Simulation summary

With PBEsol, we obtain for rutile tin(IV) oxide (SnO2) [P4$_{2}$/mnm] a mean linear expansion coefficient α at room temperature of 3.558 10⁻⁶/K, a thermodynamic Grüneisen parameter γ$_{th}$ at room temperature of 0.779, a heat capacity C$_{p}$ at room temperature of 56.58 J/(mol K) and an absolute entropy at 298.15 K of 54.99 J/(mol K). Experimentally, it has a linear thermal expansion coefficient of 4 10⁻⁶/K (298 to 623 K), a Grüneisen parameter of 0.88, a heat capacity of 52.59 J/(mol K) (298.15 K, evaluated compilation) and a standard entropy of 49 J/(mol K) (298 K).
With PBEsol+DMFT, we obtain for trigonal CV$_{2}$ [P$\bar{3}$m1] (uniaxial strain ∥ [0001]: +2%) a linear specific heat coefficient γ of 2.952 mJ/(mol K²). Experimentally, unstrained VC0.5 (alloy, orthorhombic, Pbcn) has a Sommerfeld coefficient of 2.27 mJ/(mol K²).
Calculations on amorphous Al53Y47 oxide with r2SCAN+rVV10 (remark: a learned potential made the glass) yield a vibrational entropy (300 K) of 2.08 k_B per atom and a zero-point vibrational energy (ZPVE) of 76.1 meV atom⁻¹.
With PBEsol+DMFT, we obtain for rhombohedral TiRh$_{3}$ [R$\bar{3}$m] a linear specific heat coefficient γ of 9.280 mJ/(mol K²). Experimentally, TiRh3 (Pm-3m) has a Sommerfeld coefficient of 11.4 mJ/(mol K²) (low-temperature specific heat).
Calculations on scheelite-type silver pertechnetate (AgTcO4) with r2SCAN yield an entropy of lattice vibrations at 50 K of 23.4 J/(mol K), an entropy of lattice vibrations at 100 K of 60.0 J/(mol K), an entropy of lattice vibrations at 200 K of 118.2 J/(mol K), an entropy of lattice vibrations at 298 K of 160.8 J/(mol K), an entropy of lattice vibrations at 600 K of 249.6 J/(mol K) and an entropy of lattice vibrations at 1000 K of 322.2 J/(mol K).
With r2SCAN, we obtain for tetragonal Sr$_{2}$Au$_{5}$Al [I4mm] a hull distance of 83 meV atom⁻¹, a cohesive energy of 3.68 eV atom⁻¹, an electronic density of states at the Fermi level N(E$_{F}$) of 0.43 per eV per atom, a bare Sommerfeld coefficient of 8.16 mJ/(mol K²), a theoretical density of 9.88 g/cc and a formation enthalpy with spin-orbit coupling of -0.634 eV atom⁻¹.
With r2SCAN, we obtain for hexagonal Ti$_{5}$Ge$_{3}$O [P6$_{3}$/mcm] an entropy of lattice vibrations at 50 K of 9.0 J/(mol K), an entropy of lattice vibrations at 100 K of 49.5 J/(mol K), an entropy of lattice vibrations at 200 K of 145.8 J/(mol K), an entropy of lattice vibrations at 298 K of 221.4 J/(mol K), an entropy of lattice vibrations at 600 K of 368.1 J/(mol K) and an entropy of lattice vibrations at 1000 K of 480.6 J/(mol K).
With PBEsol+DMFT, we obtain for monoclinic CoNi$_{3}$ [C2/m] a linear specific heat coefficient γ of 66.32 mJ/(mol K²).